Computed values

| Crystal | Symmetry | Method | Raman shift of the strongest line [cm^-1] | Percentage share of the strongest Raman line in the spectrum's area | Absolute Raman scattering efficiency of the strongest line [×10⁻⁹ per cm per sr] | Total Raman scattering efficiency [×10⁻⁹ per cm per sr] | Average electronic permittivity ε<sub>el</sub> | experiment |
|---|---|---|---|---|---|---|---|---|
| ordered PbZr<sub>0.5</sub>Ti<sub>0.5</sub>O<sub>3</sub> | I4mm | DFT-r2SCAN | 56 | 19 | 570 | 3100 | 6.02 | PbZr0.5Ti0.5O3 (perovskite, P4mm): electronic permittivity 5.64 (film, spectroscopic ellipsometry) |
| AsBaMgPSr | Cmc2<sub>1</sub> | r2SCAN+rVV10 and r2SCAN | 96 | 11 | 240 | 2300 | 7.50 | - |
| strontium calcium zinc phosphide SrCaZnP<sub>2</sub> | Cmc2<sub>1</sub> | DFT-r2SCAN | 124 | 22 | 470 | 2200 | 8.28 | - |
| chalcopyrite magnesium silicon diphosphide | I-42d | DFT-r2SCAN | 208 | 56 | 460 | 830 | 7.72 | electronic permittivity 7.622 (single crystal, along c, ellipsometry) |